Simulation summary

1. LaNiCu₂ [R3m]: PBEsol compression modulus 91 GPa
2. K₀.₅Ag₀.₅NbO₃/BaTiO₃ heterostructure, coherently strained to (001)-oriented BiScO₃: a dielectric-dependent hybrid + spin-orbit coupling (remark: this method failed a lab check: barrier for electrons) Ec(BaTiO₃) - Ec(K₀.₅Ag₀.₅NbO₃) 0.341 eV
3. CuNiGaF₆ [P3̄1c], for T = 300 K: r²SCAN+U heat-carrier mean free path (median) 5.3 nm, median group velocity vg of the heat carriers 2.1 km/s, κ-weighted median phonon relaxation time 2.4 ps
4. La₆Zn₂₃ [Fm3̄m]: r²SCAN shear modulus 36.9 GPa, modulus of elasticity 93.3 GPa, Poisson's coefficient ν 0.26, crystal density 7.07 g/cm3, K 66.0 GPa, universal anisotropy 0.01
5. CuZnSe₂ [Pmn2₁]: r²SCAN wavelength at the reflectance minimum 550 nm, R at the reflectance dip 4 %
6. Li₇PuO₆ [R3]: r²SCAN+U calculated min. direct gap 2.01 eV, calculated energy gap including spin-orbit interaction 1.96 eV
7. MgPd₂In₄ [R3̄m]: r²SCAN zz component of the Mg electric-field-gradient tensor in its principal axis system -2.81 ×10²¹ V/m², electric field gradient asymmetry η at the magnesium nucleus 0.00, magnitude of the Mg quadrupole coupling constant 13.5 MHz, Mg NQR frequency ν_NQR (highest line) 4.05 MHz
8. Rh₂NiAl [P4/mmm]: r²SCAN resistivity × MFP, worst axis 20.1 ×10⁻¹⁶ Ω m²
9. Sc₀.₂₅Zr₀.₇₅Ni₂Sn [Fm3̄m], substitutionally disordered alloy: r²SCAN ⟨dNN(Sc–Ni)⟩ 2.75 Å, ⟨dNN(Zr–Ni)⟩ 2.70 Å
10. C6H6BrNO [P21]: rVV10 cell volume per atom 10.4 Å^3/atom [experiment: volume = 11.13 Å³/atom (293 K, diffraction)]
11. Sb₄Te₃ [R3̄m], dilute Mn impurity: r²SCAN+rVV10 (remark: it replaces Sb; with a chemical potential of 0.0 eV for the replaced atom) solution enthalpy referenced to the pure solute element -1.02 eV
12. K2Zn2SbAs [P-6m2]: r²SCAN+rVV10 convex hull distance ΔE_hull 28 meV atom⁻¹, cohesive energy of the solid 2.36 eV atom⁻¹, crystal density 3.99 g/cm3, formation enthalpy with spin-orbit coupling -0.518 eV atom⁻¹
13. ScPdAs [F4̄3m]: WC lowest zone-center optical phonon frequency (negative if imaginary) 182.6 cm⁻¹
14. TaMoCo₄Al₂ [P4/mmm]: PBEsol cell volume per atom 12.5 Å^3/atom
15. ScFeCo [Imma]: r²SCAN local magnetic moment on Sc -0.54 μB, local magnetic moment on Fe 2.65 μB, local magnetic moment on Co 1.65 μB
16. In5P3S3 [Pmm2]: r²SCAN+rVV10 elastic modulus c11 94.4 GPa, elastic modulus c12 14.5 GPa, elastic modulus c13 31.4 GPa, elastic modulus c22 85.5 GPa, elastic modulus c23 30.6 GPa, elastic modulus c33 55.7 GPa
17. Ba3Pu2O7 [I4/mmm]: r²SCAN convex hull distance ΔE_hull 29 meV atom⁻¹, cohesive energy of the solid 5.93 eV atom⁻¹, crystal density 7.83 g/cm3, formation enthalpy with spin-orbit coupling -3.242 eV atom⁻¹
18. FeNiAl₁₂ [Amm2]: r²SCAN zz component of the Fe electric-field-gradient tensor in its principal axis system 2.07 ×10²¹ V/m², electric field gradient asymmetry η at the iron nucleus 0.87, zz component of the Ni electric-field-gradient tensor in its principal axis system -0.94 ×10²¹ V/m², electric field gradient asymmetry η at the nickel nucleus 0.73, magnitude of the Ni quadrupole coupling constant 3.67 MHz, Ni NQR frequency ν_NQR (highest line) 1.99 MHz
19. RhCu₃Ag [Cm]: MACE-MPA-0 (machine-learned potential) compression modulus 132 GPa
20. Rb₂MnO₄ (rubidium manganate) [Pnma]: r²SCAN+U shifted to the HSE06 gap calculated optical absorption onset relative to Eg 0.19 eV, direct optical absorption onset E_onset at 10 μm⁻¹ 3.74 eV, α_dir(589 nm) 1.4 per μm, ideal solar cell efficiency for a 0.5 μm thick absorber with direct absorption only 10.0 %
21. MgInGe [P6̄2m]: r²SCAN Ge 4p orbital occupancy per atom 3.4, centroid of the occupied Ge 4p PDOS (EF = 0) -3.02 eV
22. Ho₃Ir [Pnma]: r²SCAN heat of formation -0.67 eV atom⁻¹
23. C12H10Li2N4O10 [P21/m]: r²SCAN+rVV10 nearest-neighbour O–H distance 0.98 Å, nearest-neighbour C–H distance 1.08 Å, nearest-neighbour C–O distance 1.23 Å, nearest-neighbour C–N distance 1.32 Å, nearest-neighbour Li–O distance 1.97 Å
24. Co₂Fe₀.₅Mn₀.₅Al [Fm3̄m], substitutionally disordered alloy: r²SCAN mixing energy per atom (ΔE_mix) -2.8 meV atom⁻¹, regular-solution coefficient of the mixing energy -0.044 eV per shared site, total spin moment per atom 1.16 μB per atom, crystal density 7.33 g/cm3, volume expansion relative to Vegard's rule 0.1 %
25. CuNi₂AsO₆ [R3]: r²SCAN+U cell volume per atom 9.6 Å^3/atom
26. Nb₄Al [Fmmm]: r²SCAN elastic modulus c11 242 GPa, elastic modulus c12 146 GPa, elastic modulus c13 114 GPa, elastic modulus c22 256 GPa, elastic modulus c23 106 GPa, elastic modulus c33 259 GPa
27. BaAu₃Ga₂ [Cmcm]: r²SCAN elastic modulus c44 29.8 GPa, elastic modulus c55 17.3 GPa, elastic modulus c66 29.2 GPa
28. Ag₃SnTe₃ [R3̄]: HSEsol calculated bandgap energy 0.00 eV
29. CsAlO₂ (cesium aluminate) [Fd3̄m]: r²SCAN ratio of bulk to shear moduli (K/G) 1.93, speed of sound (longitudinal) 6.03 km/s, transverse elastic wave velocity vt 3.34 km/s, mean acoustic wave velocity 3.72 km/s, Debye temperature 432 K, amorphous limit of the lattice thermal conductivity 1.1 W/(m·K)
30. Rb₂Cd(SeO₃)₂ [R3̄m]: HSE06 electronic contribution to the dielectric constant 2.95, refr. index 1.72, birefringence δ 0.154, reflectivity below the band gap 0.070, electronic polarizability αe 17.7 Å³ per formula unit
31. CuTa₂O₆ (copper(II) tantalate) [P1̄], for T = 300 K: r²SCAN force from third-order IFCs as % of that from second-order IFCs at classical thermal displacements 14, percentage contribution of four-phonon processes to the scattering of heat-carrying phonons 6, percentage contribution of tunneling to thermal conductivity 3
32. ordered Ga₀.₇₅Al₀.₂₅Se₀.₆₂₅S₀.₃₇₅ [P3m1], -1.5% (0001) biaxial strain: HSE06+D3 calculated bandgap energy 2.01 eV